DFT results

cubic HfRuZn4 (F-43m) was studied in DFT (r2SCAN), where its energy separation between the two highest valence bands equals 1.08 eV.
hexagonal Sc3IrGa5(0001) (P-62m) (outermost layer Sc3Ir, subsurface 5 Ga) was studied in DFT (r2SCAN), where its vacuum work function equals 4.04 eV.
tetragonal Ca2Pd3Ga4Sn (P-4m2) was studied in DFT (r2SCAN), where its Fermi-level density of states equals 0.43 per eV per atom.
Within r2SCAN+rVV10 with HSE06 band edges, hexagonal WS2(0001) with a tetragonal SnO(001) overlayer is found to have a band offset VBM(SnO) − VBM(WS2) of 0.98 eV and a band offset CBM(SnO) − CBM(WS2) of -0.28 eV.
As measured, LaGa2 (P6/mmm) has a volume of 23.71 Å³/atom (diffraction). Within r2SCAN+SOC, LaGa2 (P6/mmm) is found to have an atomic volume of 23.9 Å^3/atom.
cubic Y2IrAu (Fm-3m) was studied in DFT (r2SCAN), where its small-sphere absorption in water over the 400–700 nm range equals 22 μm²/μm³ and its small-sphere absorption in water over the 700–1350 nm range equals 8.7 μm²/μm³.
monoclinic Bi3Mn2SbSeS7(10-2) (P2_1/m) was studied in r2SCAN+rVV10, where its surface energy γ equals 0.53 J m⁻².
V2CN (P-6m2) was studied in DFT (r2SCAN) (remark: without LO-TO splitting), where its highest Γ-point phonon frequency equals 705 1/cm.
C on the O site (C_O) in rutile SnO2 (P4_2/mnm) was studied in PBE0 (remark: C_O(+6) may not be converged; the host may rearrange around C_O(+6)), where its metastable transition level ε(5+/6+) measured from the VBM equals 1.72 eV.
Within r2SCAN+rVV10, cubic BaAuP (P2_13) is found to have a number of 5p electrons per barium atom in filled states of 6.0, a VBM-referenced center of mass of the occupied Ba 5p partial DOS of -13.57 eV, a number of 5d electrons per gold atom in filled states of 9.7, a VBM-referenced center of mass of the occupied Au 5d partial DOS of -4.79 eV, a number of 3p electrons per phosphorus atom in filled states of 4.5 and a VBM-referenced center of mass of the occupied P 3p partial DOS of -2.88 eV.
Within HSE06 + spin-orbit coupling, p-type transport in hexagonal HfAuGa (P-6m2) is found to have a maximum S²σ/τ at 300 K of 0.019 ×10¹⁰ W/(m K² s), a maximum S²σ/τ at 600 K of 0.17 ×10¹⁰ W/(m K² s) and a maximum S²σ/τ at 900 K of 0.38 ×10¹⁰ W/(m K² s).
Within DFT (r2SCAN), tetragonal Mg2NiIr3Ge4 (P-4m2) is found to have an interband ε2 at 0.5 eV of 80, an interband ε2 at 0.75 eV of 62, an interband ε2 at 1 eV of 35, an interband ε2 at 1.25 eV of 30, an interband ε2 at 1.5 eV of 27 and an interband ε2 at 2 eV of 21.
monoclinic CuCl3 (C2/m) (-3.6% uniaxial strain along [001]) was studied in rVV10, where its atomic volume equals 21.5 Å^3/atom.
Within DFT (r2SCAN), hexagonal Ni5CuSi3 (P6_3/mcm) is found to have a worst-axis ρ0λ of 11.5 ×10⁻¹⁶ Ω m².
the Li-ended LiAlO2(101)/TiN(001) interface was studied in r2SCAN+rVV10 with HSE06 band edges, where its n-type Schottky barrier height equals 1.25 eV.
monoclinic Sr2Pd6GeSb (C2/m) was studied in DFT (r2SCAN), where its atomic volume equals 21.8 Å^3/atom.
orthorhombic Ca3CuAg2(001) (Pnma) was studied in r2SCAN+rVV10, where its vacuum work function equals 3.06 eV.
Within r2SCAN+rVV10, Sr3GaAs3 (Cmce) is found to have an average QTAIM atomic volume of Sr of 20.6 Å3, an average QTAIM atomic volume of Ga of 15.4 Å3 and an average QTAIM atomic volume of As of 40.5 Å3.
Within r2SCAN+rVV10 shifted to the HSE06 gap, monoclinic C14H16N2NiO6 (P2_1/c) is found to have a refractive index at 589 nm for light polarized along c of 1.60, an index of refraction for 589 nm light polarized perpendicular to the bc-plane of 1.83 and a refractive index at 589 nm for light polarized along b of 1.86.
Within DFT (r2SCAN), YAu2Zn4 (P42/mnm) is found to have an interband ε2 at 3 eV of 13 and an interband ε2 at 5 eV of 4.8.
cubic LuCr4Cu3O12 (Im-3) was studied in SevenNet-0 (machine-learned potential), where its GH equals 63.26 GPa, its modulus of elasticity (Hill average) equals 172.0 GPa, its stiffness matrix element C11 equals 274.9 GPa, its stiffness matrix element C12 equals 168.5 GPa, its stiffness matrix element C44 equals 71.00 GPa and its Hill-averaged Poisson ratio equals 0.359.
Within DFT (r2SCAN), trigonal CaNbVO6 (P-31c) is found to have an average QTAIM atomic volume of Ca of 12.3 Å3, an average QTAIM atomic volume of Nb of 8.9 Å3, an average QTAIM atomic volume of V of 6.1 Å3 and an average QTAIM atomic volume of O of 14.2 Å3.
kyanite-type Al2GeO5 (P-1) was studied in DFT (r2SCAN), where its number of 2p electrons per oxygen atom in filled states equals 5.1 and its VBM-referenced center of mass of the occupied O 2p partial DOS equals -2.69 eV.
Cu3ZnCr8Se16 (R3m) (at 300 K) was studied in DFT (r2SCAN), where its 3rd-order/2nd-order force ratio in percent for thermal displacements with classical statistics equals 19, its percent 4-phonon contribution to τ⁻¹ of heat-carrying phonons equals 6 and its Wigner coherence term as a percentage of total κL equals 3.